## Sr6ZrO8 [Fm-3m], +4.5% uniaxial strain along [111]
r2SCAN meta-GGA results
lowest optical phonon at the zone centre (negative if imaginary): 57.76 cm⁻¹
mean electronic relative permittivity: 3.382
long-wavelength refractive index (mean over directions): 1.839
birefringence (extraordinary less ordinary index): 0.021

## UPu2S5 [Pnma]
r2SCAN meta-GGA results
volume: 22.1 Å³ per atom

## RbKGeSeS2 [C2/m]
r2SCAN + spin-orbit coupling results
valence spin splitting: 0.00 meV
valence spin splitting coefficient α: 0.00 eV Å
conduction spin splitting: 0.00 meV
conduction spin splitting coefficient α: 0.00 eV Å

## C11H10ClNO2S [P-1]
r2SCAN+rVV10 results
volume: 10.7 Å³ per atom

## Sc4TiN5 [I4/mmm]
r2SCAN meta-GGA results
phonon-limited resistivity at 300 K: 31.0 μΩ cm

## Ti2AlN(0001) (P63/mmc)/YbIn(111) (Pm-3m) stack
r2SCAN+rVV10 results
work of separation: 3.02 J/m²
shortest distance across: 2.91 Å
contact potential: 0.63 eV

## MgPdGa [P-62m]
DFT (PBEsol) results
formation energy: -0.59 eV per atom

## InAl2GaAsP3 [Pm]
r2SCAN meta-GGA results
lowest optical phonon at the zone centre (negative if imaginary): 66.39 cm⁻¹

## ScSi(010) (Cmcm)/CuAlTe2(110) (I-42d) stack
r2SCAN+rVV10 results
shortest distance across: 2.39 Å
interface dipole: -1.99 eV

## Dy9S8F11 [Imm2]
r2SCAN+rVV10 results
formation energy: -3.57 eV per atom

## YAuSi [P-6m2]
r2SCAN meta-GGA results
unscreened plasma energy of free electrons: 4.56 eV
least unscreened plasma energy over polarisations: 4.42 eV
lowest plasmon: 14.17 eV
plasmonic quality −ε1/ε2 at 633 nm: 0.54
sunlight absorbed by an opaque piece: 49 %
daylight through a 10 nm film: 52 %

## PtS2 [P-3m1], temperature: 300
Boltzmann equation in r2SCAN+rVV10 results
remark: relaxed again to a c axis 8% longer than its try's
mean lattice thermal conductivity at 300 K by the Boltzmann equation in r2SCAN: 86.25 W/(m K)
lattice thermal conductivity in its worst direction at 300 K by the Boltzmann equation in r2SCAN: 4.51 W/(m K)
ratio of the best direction's lattice thermal conductivity to the worst's at 300 K by the Boltzmann equation in r2SCAN: 28.21
mean width of the phonons, as a share of their frequency, at 300 K by the Boltzmann equation in r2SCAN: 0.27 %
share of the lattice thermal conductivity that is tunnelling between modes at 300 K by the Boltzmann equation in r2SCAN: 0.09 %
experiment: PtS2 (P-3m1): thermal conductivity 85.6 W/(m K) (film, 4 nm, in the basal plane, 295 K, optothermal Raman)

## NbVAu [P-1]
r2SCAN meta-GGA results
mean Bader basin volume (Nb): 16.4 Å³
mean Bader basin volume (V): 12.9 Å³
mean Bader basin volume (Au): 19.9 Å³

## V4GaC3 [P63/mmc]
r2SCAN meta-GGA results
shear modulus: 174 GPa
Young's modulus: 420 GPa
Poisson ratio: 0.20
density: 6.22 g/cm³
hydrostatic bulk modulus: 237 GPa
universal anisotropy index: 0.03

## MgPd2In2 [P-3m1]
optB86b-vdW results
formation energy: -0.55 eV per atom

## Tl2ZnF4 [I4/mmm], (0 0 1) surface plane, 20.7 Å thick film
DFT-LDA results
surface electron affinity: 2.78 eV